Computed values

With r2SCAN meta-GGA, we obtain for In2Ag2GeO6 (space group C2/m) (temperature: 600 K) a κ_L,a of 4.0 W m-1 K-1, a lattice thermal conductivity κ_l in the b direction of 3.5 W m-1 K-1 and a κ_L,c of 5.7 W m-1 K-1.
When Ca0.4Sr0.4Ba0.2F2 (alloy, Fm-3m) is measured, the thermal conductivity is 1.8 W/(m K) (300 K, absolute steady-state longitudinal heat flow). With r2SCAN meta-GGA, we obtain for Ca2Sr2BaF10 (space group I4/mmm) (temperature: 300 K) a κ_L,a of 4.1 W m-1 K-1, a lattice thermal conductivity κ_l in the b direction of 4.1 W m-1 K-1 and a κ_L,c of 2.7 W m-1 K-1.
With r2SCAN+U, we obtain for VTiO4 (space group Cm) (temperature: 300 K) a lattice thermal conductivity (k_L) of 13 W m-1 K-1, an isotopically pure lattice thermal conductivity of 13 W m-1 K-1, a phonon thermal conductivity κ_ph in grains of size 100 nm of 8.6 W m-1 K-1, a lattice thermal diffusivity of 4.7 mm²/s, a volumetric heat capacity at constant volume of 2.69 MJ/(m³ K) and a heat-capacity-weighted anharmonic phonon linewidth as a percentage of frequency of 2.2.
With r2SCAN+U, we obtain for CrCa2SbO6 (space group P2_1/m) (temperature: 600 K) a lattice thermal conductivity (k_L) of 3.6 W m-1 K-1, an isotopically pure lattice thermal conductivity of 3.6 W m-1 K-1, a phonon thermal conductivity κ_ph in grains of size 100 nm of 3.0 W m-1 K-1, a lattice thermal diffusivity of 1.1 mm²/s, a volumetric heat capacity at constant volume of 3.34 MJ/(m³ K) and a heat-capacity-weighted anharmonic phonon linewidth as a percentage of frequency of 4.0.